{"compound": "AgCO2", "space_group": "P21/c", "method": "r2SCAN", "E_form [eV/atom]": -0.8, "expt.": "formation enthalpy -337 kJ/mol, or -0.872 eV per atom"}
{"compound": "tetragonal Ba1 Mg1 Si1", "space_group": "No. 129", "system": "(001) surface, terminated by Ba over Si", "method": "r2SCAN", "E_surf [J m-2]": 0.3}
{"compound": "monoclinic O8 Si2 V3", "space_group": "No. 7", "method": "r²SCAN+U", "calculated E_gap [eV]": 0.6}
{"compound": "orthorhombic Nb1 O5 Ta1", "space_group": "No. 62", "method": "r²SCAN+rVV10", "D_calc [g/cc]": 4.73, "energy above the lowest-energy combination of other phases [meV atom⁻¹]": 138, "E_coh [eV/atom]": 7.09}
{"compound": "triclinic Ba3 Bi1 Cr4 O32 P8", "space_group": "No. 1", "method": "r²SCAN+U", "remark": "the magnetic order is undecided", "largest site-resolved magnetic moment [μB]": 2.29, "magnetization [T]": 0.17, "energy of the lowest non-ferromagnetic order relative to the ferromagnetic state [meV per magnetic atom]": 0.0}
{"compound": "triclinic Cu1 F1 Nb1 O3", "space_group": "No. 2", "method": "r2SCAN", "second-order elastic constant C24 [GPa]": 15.3, "second-order elastic constant C25 [GPa]": -1.0, "second-order elastic constant C26 [GPa]": -57.6, "second-order elastic constant C34 [GPa]": 40.9, "second-order elastic constant C35 [GPa]": 28.5, "second-order elastic constant C36 [GPa]": -23.4}
{"compound": "Y4Mg", "space_group": "I4/mmm", "method": "r2SCAN", "magnetization [T]": 0.090, "spin polarization P at the Fermi energy [%]": 14}
{"compound": "delta-Pd2Al3", "system": "+1% (11-20) biaxial strain", "method": "EAM (force field)", "min. optical phonon freq. at Γ (imag. as negative) [cm⁻¹]": 88.68}
{"compound": "tetragonal La8 Sb1 Sn5", "space_group": "No. 82", "method": "r2SCAN", "mean La Bader volume [Å3]": 26.4, "mean Sn Bader volume [Å3]": 43.9, "mean Sb Bader volume [Å3]": 43.7}
{"compound": "orthorhombic Ca2 Mg1 Sb2", "space_group": "No. 36", "system": "n-type carriers", "method": "HSE06 + spin-orbit coupling", "900 K Seebeck coefficient when doped to 1e+18 carriers per cubic centimeter [uV/K]": -503, "900 K Seebeck coefficient when doped to 1e+19 carriers per cubic centimeter [uV/K]": -330, "900 K Seebeck coefficient when doped to 1e+20 carriers per cubic centimeter [uV/K]": -151}
{"compound": "Heusler Ni2TiSn", "method": "vdW-DF-cx", "net spin moment [Bohr magnetons per atom]": 0.0}
{"compound": "CePd2Zn3", "space_group": "P6/mmm", "method": "r2SCAN", "spectral reflectance R(λ) at 450 nm [%]": 43, "spectral reflectance R(λ) at 550 nm [%]": 57, "spectral reflectance R(λ) at 633 nm [%]": 63, "spectral reflectance R(λ) at 650 nm [%]": 64}
{"compound": "monoclinic Au2 Ba8 Ir1 Zn1", "space_group": "No. 10", "method": "r2SCAN", "incompressibility [GPa]": 18}
{"compound": "cubic silver niobate", "space_group": "No. 221", "method": "evGW0@r²SCAN", "calculated E_gap [eV]": 2.7, "expt.": "AgNbO3 (perovskite): band gap 2.7 eV (approximate value)"}
{"compound": "Ca2LaCu4Si4", "space_group": "Immm", "method": "HISS", "density of states N(E) averaged over approximately E_F ± 0.4 eV [states/eV per atom]": 0.326}
{"compound": "orthorhombic Co1 Mg1 O4 Pd1", "space_group": "No. 74", "method": "r²SCAN+U", "VB1–VB2 splitting in the spin channel of the VBM [eV]": 0.24}